Values from experiment

| composition | unit cell volume [Å³], measured |
|---|---|
| FeH12C2S2N6O8F (C2/c, Z = 4, 293 K, diffraction) | 1240 |
| CaPtIn2 (Cmcm, Z = 4, single crystal, single-crystal X-ray diffraction) | 358 |
| Fe2P2H4O9 (P21/c, Z = 4, 297 K, diffraction) | 670 |
| SbAsO4 (P21/m, Z = 2, diffraction) | 176 |